orthorhombic InPO$_{4}$ [Pnma], at 600 K | r²SCAN | ω at 50% κ$_{ph}$ accumulation: 58 cm⁻¹ | ω at 90% κ$_{ph}$ accumulation: 234 cm⁻¹
SrRhPd₂B [P4/mmm] | r²SCAN | V$_{zz}$ at the Sr nucleus: 2.13 ×10²¹ V/m² | Sr-site field-gradient asymmetry parameter: 0.00 | Sr NQCC (absolute value): 15.7 MHz | max. NQR freq. (Sr): 2.61 MHz | V$_{zz}$ at the Rh nucleus: -0.26 ×10²¹ V/m² | Rh-site field-gradient asymmetry parameter: 0.00
orthorhombic LaRu$_{2}$SiC [Cmcm] | r²SCAN | closest Ru–C contact distance: 1.88 Å | closest Ru–Si contact distance: 2.53 Å | closest La–C contact distance: 2.76 Å
tetragonal La$_{2}$Ir$_{3}$PtSn$_{4}$ [P$\bar{4}$m2] | r²SCAN | plasma energy ħω_p: 3.49 eV | √⟨v_F²⟩: 4.52 ×10⁵ m/s | resistivity–mean free path product (ρλ): 19.3 ×10⁻¹⁶ Ω m² | minimum plasma energy ħω_p: 1.62 eV | largest intraband plasma frequency: 4.12 eV | ρλ product along the best axis: 14.1 ×10⁻¹⁶ Ω m²
NbPdGa2 [P4/mmm] | r²SCAN | V$_{zz}$ at the Nb nucleus: 5.82 ×10²¹ V/m² | Nb-site field-gradient asymmetry parameter: 0.00 | Nb NQCC (absolute value): 45.0 MHz | max. NQR freq. (Nb): 7.50 MHz | V$_{zz}$ at the Pd nucleus: 5.15 ×10²¹ V/m² | Pd-site field-gradient asymmetry parameter: 0.00
hexagonal NdAuAl [P$\bar{6}$2m] | WC | electron spin polarization in an energy window around E$_{F}$: 90.63 % | maximum local spin moment: 3.292 Bohr magnetons
clinopyroxene MnGeO$_{3}$, at 600 K | r2SCAN+U | third-order force as a percentage of the second-order force for classical thermal displacements: 22 | percentage share of four-phonon interactions in the scattering of heat-conducting phonons: 12 | coherence contribution to lattice thermal conductivity in percent: 22
monoclinic PtPdSi$_{2}$ [P2$_{1}$/m] | optB88-vdW | density of electronic states g(E) within roughly 0.2 eV on either side of the Fermi level: 0.253 states/eV per atom
orthorhombic Rh$_{2}$SnBi [Pmc2$_{1}$] | r²SCAN | average net Bader charge per Rh atom: -0.55 e | average net Bader charge per Sn atom: 0.64 e | average net Bader charge per Bi atom: 0.46 e
hexagonal Co$_{4}$InNi [P$\bar{6}$m2] | GGA-PBEsol | total magnetic moment per atom: 1.18 μB/atom
tetragonal Pd$_{7}$ZnP$_{2}$ [I4/mmm] | r²SCAN | average volume per atom: 14.9 Å³ per atom
ikunolite (Bi$_{4}$S$_{3}$) | r2SCAN+rVV10 | unscreened Drude plasma energy: 1.59 eV | lowest of the three principal unscreened plasma energies: 0.85 eV | lowest volume plasmon energy E$_{p}$: 16.88 eV | solar absorptance α$_{s}$ (opaque): 56 % | luminous transmittance of a 10 nm thick film: 31 % | energy width ΔE of the hyperbolic window: 0.00 eV
orthorhombic TaWTi$_{2}$C$_{4}$ [Pmm2] | rev-vdW-DF2 | density of electronic states g(E) within roughly 0.2 eV on either side of the Fermi level: 0.832 states/eV per atom
3R-CuInO$_{2}$, -1.5% uniaxial strain along [1-100] | GGA-PBEsol (remark: without LO-TO splitting) | highest phonon wavenumber at q = 0 (without LO–TO splitting): 658 cm⁻¹; vs lab value: unstrained CuInO2 (3-layer polytype, R-3m): highest zone-centre phonon = 678 cm⁻¹ (powder, Raman)
triclinic PbBiVO$_{5}$ [P$\bar{1}$], -1% uniaxial strain along [001] | r²SCAN | lowest optical phonon frequency at Γ (imaginary shown as negative): 47.77 cm⁻¹ | average electronic part of the relative permittivity: 4.842 | mean long-wavelength refractive index: 2.200
rhombohedral Ba$_{2}$Ag$_{15}$Ga$_{2}$ [R$\bar{3}$m] | r²SCAN | average volume per atom: 20.6 Å³ per atom
orthorhombic Sc$_{3}$Cu$_{4}$Si$_{4}$(100) slab [Immm], terminated by Sc$_{3}$Cu$_{4}$Si$_{4}$ over Sc$_{3}$Cu$_{4}$Si$_{4}$ | r²SCAN | vacuum work function: 4.33 eV
monoclinic Pb$_{2}$CdSnSe$_{2}$S$_{2}$ [Pm], 3 + 3 superlattice | r²SCAN | density ρ: 6.959 g/cm3 | nearest-neighbor distance averaged over all atoms: 2.867 Å | lattice parameter along the a axis: 7.288 Å | b-axis length: 4.184 Å | c-axis lattice parameter: 20.37 Å | cell angle beta (conventional cell): 90.23 degrees
Sr2Ag5Al5 [Amm2] | r²SCAN | bulk modulus: 64 GPa
triclinic C$_{15}$H$_{9}$F$_{9}$Sn [P$\bar{1}$] | r2SCAN+rVV10 | V$_{zz}$ at the Sn nucleus: 18.9 ×10²¹ V/m² | Sn-site field-gradient asymmetry parameter: 0.15
tetragonal ordered CaGa$_{0.5}$Al$_{0.5}$ [P4/mmm] | r²SCAN | real part of the dielectric function at 633 nm: -9.6 | imaginary part of the relative permittivity at 633 nm: 15
Pd8In2S [Immm] | r²SCAN | plasma energy ħω_p: 3.85 eV | √⟨v_F²⟩: 4.51 ×10⁵ m/s | resistivity–mean free path product (ρλ): 16.1 ×10⁻¹⁶ Ω m² | minimum plasma energy ħω_p: 3.33 eV | largest intraband plasma frequency: 4.60 eV | ρλ product along the best axis: 11.3 ×10⁻¹⁶ Ω m²
ZnTiO3 [Cmc21] | r2SCAN shifted to the HSE06 gap | lowest photon energy with direct absorption coefficient α$_{dir}$ ≥ 1 μm⁻¹: 4.16 eV | computed absorption onset energy minus bandgap: 0.09 eV | lowest photon energy with direct absorption coefficient α$_{dir}$ ≥ 10 μm⁻¹: 4.62 eV | linear absorption coefficient (direct transitions, 589 nm): 0.00 per μm | ideal solar cell efficiency for a 0.5 μm thick absorber with direct absorption only: 0.0 %
cubic ZnFe$_{5}$O$_{8}$ [F$\bar{4}$3m] | r²SCAN | computed energy gap: 0.00 eV
rhombohedral Rb$_{3}$Y$_{3}$PtO$_{8}$ [R$\bar{3}$m] | HSE | computed smallest direct gap: 3.35 eV | computed E$_{g}$ (with SOC): 3.26 eV | computed min. direct gap (incl. SOC): 3.26 eV
monoclinic Ba$_{4}$Pd$_{2}$Bi$_{5}$ [P2/m] | r2SCAN+rVV10 | spectral reflectance R(λ) at 450 nm: 47 % | spectral reflectance R(λ) at 550 nm: 44 % | spectral reflectance R(λ) at 633 nm: 46 % | spectral reflectance R(λ) at 650 nm: 46 %
amorphous Al50Y50 oxynitride with 29% N | r2SCAN+rVV10 (remark: a learned potential made the glass) | harmonic specific heat at 500 K: 0.644 J/(g K) | harmonic specific heat at 600 K: 0.669 J/(g K)
tetragonal Mg$_{6}$NiCoO$_{8}$ [P4/mmm] | r2SCAN+U | d ln M/d ln V: 0.08 | bulk modulus −V(∂P/∂V): 175 GPa
tetragonal CaCo$_{2}$Si$_{2}$ [I4/mmm] | r²SCAN | spectral reflectance R(λ) at 450 nm: 44 % | spectral reflectance R(λ) at 550 nm: 36 % | spectral reflectance R(λ) at 633 nm: 47 % | spectral reflectance R(λ) at 650 nm: 48 %
orthorhombic ordered Zr$_{1.5}$Ti$_{0.5}$In [Cmmm] | r²SCAN | plasma energy ħω_p: 2.24 eV | √⟨v_F²⟩: 2.34 ×10⁵ m/s | resistivity–mean free path product (ρλ): 24.9 ×10⁻¹⁶ Ω m² | minimum plasma energy ħω_p: 1.98 eV | largest intraband plasma frequency: 2.44 eV | ρλ product along the best axis: 21.7 ×10⁻¹⁶ Ω m²
Ba3FeMo2O9 [P4/mmm], wavelength: 555, thickness: 200 | r²SCAN | minimum plasma energy over polarizations: 0.37 eV | median-to-maximum ratio of the plasma frequencies along the three principal axes: 1 | width of the transparency window above the lowest plasmon: 0.88 eV | R(555 nm): 7 % | Q$_{LSP}$ (−ε′/ε″) at 555 nm: 0.00 | CIELAB lightness: 32
SnO2 [C2/m] | r2SCAN0 | formation energy: -1.81 eV atom⁻¹; vs lab value: SnO2 (cassiterite, P42/mnm): formation enthalpy = -581 kJ/mol (298 K)